Computed values

| Crystal | Symmetry | System | Functional | Result | measured |
|---|---|---|---|---|---|
| cubic In4Sb3P | P-43m | - | GGA-PBEsol | mean coefficient of linear thermal expansion at room temperature 5.264 ppm/K; mean Gruneisen parameter ⟨γ⟩ (300 K) 0.604; heat capacity at constant pressure (300 K) 191.52 J/(mol K); entropy (298.15 K) 332.80 J/(mol K) | - |
| 3R-CuInO2 | - | at 6 GPa | GGA-PBEsol | wavenumber of the lowest-lying optical phonon at the Brillouin zone centre (negative if imaginary) 123.3 cm⁻¹; mean coefficient of linear thermal expansion at room temperature 2.162 ppm/K; mean Gruneisen parameter ⟨γ⟩ (300 K) 0.390; heat capacity at constant pressure (300 K) 79.04 J/(mol K); entropy (298.15 K) 95.08 J/(mol K) | - |
| AlB2-type YB2 | P6/mmm | - | PET-OMAD-S (machine-learned potential) | mean coefficient of linear thermal expansion at room temperature 7.397 ppm/K; mean Gruneisen parameter ⟨γ⟩ (300 K) 1.349; heat capacity at constant pressure (300 K) 54.54 J/(mol K); entropy (298.15 K) 45.69 J/(mol K) | linear thermal expansion coefficient = 9.4 10⁻⁶/K (in the basal plane, 300 to 900 K) |
| rhombohedral LaNiO3 | R-3c | double counting: following, kelvin: 600 | PBEsol+DMFT at 600 K, paramagnetic | paramagnetic DMFT band gap 0.0 eV; DMFT quasiparticle mass enhancement m*/mb 2.9; Sommerfeld coefficient γ per formula unit from DMFT 11.7 mJ/(mol K²); largest dynamically screened local magnetic moment along a single axis in the paramagnetic phase (DMFT) 0.6 μB; maximum DMFT instantaneous local moment √⟨m_z²⟩ 1.38 μB | LaNiO3 (R-3c): band gap = 0 eV (a metal, no gap), Sommerfeld coefficient = 11.7 mJ/(mol K²) (on a single crystal) |
| tetragonal Cu2InGaTe4 | I-4 | - | PET-OMAD-S (machine-learned potential) | mean coefficient of linear thermal expansion at room temperature 8.387 ppm/K; mean Gruneisen parameter ⟨γ⟩ (300 K) 0.897; heat capacity at constant pressure (300 K) 194.00 J/(mol K); entropy (298.15 K) 339.84 J/(mol K) | - |
| B4Sb3P | P-43m | - | GGA-PBEsol | mean coefficient of linear thermal expansion at room temperature 4.333 ppm/K; mean Gruneisen parameter ⟨γ⟩ (300 K) 0.838; heat capacity at constant pressure (300 K) 143.44 J/(mol K); entropy (298.15 K) 145.36 J/(mol K) | - |
| orthorhombic La2Pd3Ge4 | Cmcm | - | a learned potential, quasi-harmonic to first order, at constant pressure, on a structure that the potential relaxed and DFT didn't | constant-pressure heat capacity at room temperature from a machine-learning potential 221.4 J/(mol K) | - |
| rocksalt PbSe | - | - | DFT-LDA | mean coefficient of linear thermal expansion at room temperature 16.40 ppm/K; mean Gruneisen parameter ⟨γ⟩ (300 K) 1.951; heat capacity at constant pressure (300 K) 50.46 J/(mol K); entropy (298.15 K) 98.52 J/(mol K) | linear thermal expansion coefficient = 19.4 10⁻⁶/K (cubic, 300 K), Grüneisen parameter = 1.65 (NaCl type), heat capacity = 50.6 J/(mol K) (single crystal, 298.15 K, evaluated from fit to measured data), standard entropy = 102.5 J/(mol K) (298.15 K, evaluated compilation) |